PET-OMAD-S (machine-learned potential) gives Al3P2Sb in P3m1 (remark: without LO-TO splitting) a top zone-centre optical mode of 424 1/cm.
PET-MAD-S 1.6 (machine-learned potential) gives B3N2P in I-4m2 (remark: without LO-TO splitting) a top zone-centre optical mode of 1051 1/cm.
PET-OMat-S (machine-learned potential) predicts that PbCa2N2 in I4/mmm (remark: without LO-TO splitting) has a top zone-centre optical mode of 489 1/cm.
Measurements on Si0.5Ge0.5 (diamond-type random alloy, Fd-3m) find a highest zone-centre phonon of 490 cm⁻¹ (film, 300 K, Raman scattering). DFT-PBEsol gives SiGe in P-3m1 (remark: without LO-TO splitting) a top zone-centre optical mode of 479 1/cm.
DFT-PBEsol gives CaPd2P2 in I4/mmm (remark: without LO-TO splitting) a top zone-centre optical mode of 449 1/cm.
DFT-PBEsol predicts that CuPtRuNb in P4mm (remark: without LO-TO splitting) has a top zone-centre optical mode of 234 1/cm.
DFT-PBEsol gives fluorite-type SrCl2 in Fm-3m (external pressure of 1.5 GPa) (remark: without LO-TO splitting) a top zone-centre optical mode of 192 1/cm.
r²SCAN+rVV10 gives elpasolite LaLiCs2Cl6 (remark: without LO-TO splitting) a top zone-centre optical mode of 284 1/cm.
PET-OMat-S (machine-learned potential) gives AgTa2 in P-3m1 (remark: without LO-TO splitting) a top zone-centre optical mode of 146 1/cm.
DFT-PBEsol gives HfTiNbN3 in I4mm (remark: without LO-TO splitting) a top zone-centre optical mode of 637 1/cm.
In experiments on HfS2 (1T, P-3m1), the highest zone-centre phonon is 340.2 cm⁻¹ (300 K, Raman scattering). PET-OMAD-S (machine-learned potential) predicts that HfS2 in P21/c (remark: without LO-TO splitting) has a top zone-centre optical mode of 391 1/cm.
DFT-PBEsol gives Zn2MgSe3 in I-4m2 (fixed MgZn2S3 cell) (remark: without LO-TO splitting) a top zone-centre optical mode of 389 1/cm.